Computed values

Compound	Space group	Case	experimental value	Theory	Remark	Result
orthorhombic CuInAlTe<sub>4</sub>	P222<sub>1</sub>, no. 17	-	-	r2SCAN+rVV10	-	formation energy -0.36 eV/atom
cubic CrPt<sub>12</sub>	Im-3, no. 204	-	-	PBEsol+DMFT	not the ground state	largest lasting moment of a d shell in the paramagnet 1.759 μB; largest instantaneous moment of a d shell 2.600 μB; mass enhancement of the quasiparticles 1.422
LuScTi4Co6	I4/mmm	-	-	LDA (VWN)	-	net magnetic moment 0.00 μB/atom
C2PCl9	R-3m	-	-	r2SCAN+rVV10	-	electron mass (in the ab plane) 1.7 m_e; electron mass (along c) 3.1 m_e
monoclinic Y<sub>4</sub>C<sub>7</sub>	P2<sub>1</sub>/c, no. 14	substitutional N on the C site, Wyck. 4e, frac. coords 0.21 0.12 0.95, defect's lowest-energy growth limit	-	r2SCAN with HSE06 band edges	-	formation energy with Fermi level in mid gap -0.49 eV
hexagonal Sr<sub>2</sub>Zn<sub>2</sub>GeSn	P-6m2, no. 187	-	-	hybrid DFT (HSE06)	without LO-TO splitting	highest zone-center phonon frequency 212 cm-1
rhombohedral Y<sub>2</sub>Ru<sub>3</sub>Cu	R-3m, no. 166	-	-	DFT (r2SCAN)	-	log moment slope with log volume 6.20; hydrostatic bulk modulus 146 GPa
monoclinic Hg<sub>3</sub>(AsO<sub>4</sub>)<sub>2</sub> (mercury(II) orthoarsenate)	P2<sub>1</sub>/c, no. 14	-	-	DFT (r2SCAN)	-	hole mass (at 24° from [10−1]) 4.3 m_e; hole mass (along [101]) 5.3 m_e; hole mass (along b) 17 m_e
tetragonal Zr<sub>2</sub>GeSiTe<sub>2</sub>	P-4m2, no. 115	-	-	hybrid DFT (HSE06)	-	calculated band gap with spin-orbit coupling 0.00 eV
cubic HfMnPtRh	F-43m, no. 216	-	-	DFT (r2SCAN)	-	formation energy -0.85 eV/atom
tetragonal Ga<sub>4</sub>GeSb<sub>2</sub>Te	I-42m, no. 121	Sb vacancy, at the defect's most favorable μ limit	-	r2SCAN+rVV10 with HSE06 band edges	further charges may be stable	formation energy with Fermi level at valence band top (charge +3) 3.02 eV; formation energy with Fermi level at valence band top (charge +2) 2.90 eV; formation energy with Fermi level at valence band top (charge +1) 2.35 eV; formation energy with Fermi level at valence band top (charge 0) 2.72 eV; formation energy with Fermi level at valence band top (charge -1) 2.83 eV; formation energy with Fermi level at valence band top (charge -2) 3.54 eV
CuAl2-type Ta<sub>2</sub>Ni	-	-	-	optB86b-vdW	-	density of states within about 0.4 eV of the Fermi level 0.932 states/eV per atom
rock-salt radium selenide	-	-	-	r2SCAN+rVV10	-	volume 39.4 Å³/atom
Eu(BH4)2	Pbcn	(001) surface, ending in H over H, from the bulk band edges	-	hybrid DFT (HSE06)	-	surface electron affinity 2.20 eV
triclinic C<sub>6</sub>H<sub>6</sub>Br<sub>2</sub>N<sub>2</sub>O	P-1, no. 2	-	-	DFT (LDA)	doubtful: it includes the strain energy of another functional's geometry	formation energy -0.35 eV/atom
orthorhombic Nb<sub>3</sub>MoSe<sub>2</sub>S<sub>6</sub>	Imm2, no. 44	-	-	r2SCAN, for the best-conducting or the mean polarisation	above a zero of ε1 at 0.93 eV that is too damped to count	energy of the lowest plasmon for the best-conducting or the mean polarisation 21.61 eV
cubic Sr<sub>4</sub>MnFe<sub>3</sub>O<sub>12</sub>	Im-3m, no. 229	-	-	r2SCAN+U	-	plasma frequency 2.80 eV; rms Fermi velocity 4.73 ×10⁵ m/s; resistivity times mean free path 34.5 ×10⁻¹⁶ Ω m²; spin polarisation of current 97 %
monoclinic LaAuOSe	P2<sub>1</sub>, no. 4	-	-	r2SCAN+rVV10	-	formation energy -2.09 eV/atom
monoclinic BaTiSe<sub>3</sub> (barium titanium selenide)	C2/m, no. 12	-	-	r2SCAN+rVV10	-	formation energy -1.77 eV/atom
orthorhombic Ca<sub>4</sub>Zn<sub>3</sub>Si	Pmm2, no. 25	-	-	DFT (r2SCAN)	-	plasma frequency 3.20 eV; rms Fermi velocity 4.29 ×10⁵ m/s; resistivity times mean free path 22.3 ×10⁻¹⁶ Ω m²; lowest plasma frequency 1.66 eV; highest plasma frequency 3.93 eV; resistivity times mean free path along best axis 15.4 ×10⁻¹⁶ Ω m²
hexagonal NbMoC<sub>2</sub>	P-6m2, no. 187	-	-	hybrid DFT (HSE06)	-	calculated band gap 0.00 eV
orthorhombic Sc<sub>6</sub>Zn<sub>4</sub>CdSi	Cmmm, no. 65	-	-	r2SCAN+SOC	-	density of states within about 0.4 eV of the Fermi level 0.645 states/eV per atom
tetragonal Ag<sub>8</sub>Si	I4/mmm, no. 139	-	-	GFN1-xTB (tight binding)	-	bulk modulus 117 GPa
rhombohedral ZnCN<sub>2</sub> (zinc carbodiimide)	R-3m, no. 166	-	ZnCN2 (I-42d): volume 13.16 Å³/atom (293 K, diffraction)	hybrid DFT (HSE06)	-	volume 10.8 Å³/atom